## Zr3Ti3C2N4 in Pmm2, +1.2% axial strain in the [010] direction
DFT-PBEsol results
volume: 10.9 Å³ per atom

## Fe3PtNi4 in Pmmm
DFT-PBEsol results
volume: 11.4 Å³ per atom

## Y2Cr3Al in R-3m
DFT-PBEsol results
volume: 16.8 Å³ per atom

## cryolite-type Na3CuF6 in P21/c
DFT-r2SCAN results
volume: 11.9 Å³ per atom

## Hf3C2As in P63/mmc
DFT-r2SCAN results
volume: 14.7 Å³ per atom

## orthorhombic PdSe2 in Pbca
PBE0 results
volume: 24.8 Å³ per atom
measured: volume 21.20 Å³/atom (diffraction)

## GeSb2SeTe3 in R3m
DFT (LDA) results
volume: 28.0 Å³ per atom

## Sr2FeSnO6 in P4/mmm
r2SCAN+U results
volume: 12.5 Å³ per atom

## Mg3V2Si4O14 in C2/c
r2SCAN+U results
volume: 11.2 Å³ per atom

## Cs2KCrBr6 in Fm-3m
DFT-r2SCAN results
volume: 35.7 Å³ per atom

## V5Co in Cmmm
DFT-HSE06 results
volume: 12.4 Å³ per atom

## Be2PdSe3 in P42/mmc
DFT-r2SCAN results
volume: 18.7 Å³ per atom

## CuSnSb2 in I-42d
r2SCAN+rVV10 results
volume: 29.1 Å³ per atom

## Ta2WMoN4 in P3m1
DFT-r2SCAN results
volume: 10.5 Å³ per atom

## Y2RuO5 in I4/m
DFT-r2SCAN results
volume: 13.0 Å³ per atom

## Gd2MgGeO6 in R-3
DFT-r2SCAN results
volume: 11.1 Å³ per atom

## MgZrCo4 in F-43m
EAM (force field) results
volume: 14.1 Å³ per atom

## MgCdZnSe3 in P1
DFT-PBEsol results
volume: 25.4 Å³ per atom

## HgTlN3O6 in R3
DFT-r2SCAN results
volume: 14.7 Å³ per atom

## PtPdCd in C2/m
PET-OMat-S (machine-learned potential) results
volume: 16.8 Å³ per atom

## Cu2AgP2 in P21/c
r2SCAN+rVV10 results
volume: 15.0 Å³ per atom

## AlTi2V2N3 in P63/mmc
DFT-PBEsol results
volume: 10.5 Å³ per atom

## Sr4O3 in P-43m
vdW-DF-C09 results
volume: 25.5 Å³ per atom

## LaIrPt in P-6m2
DFT-r2SCAN results
volume: 22.5 Å³ per atom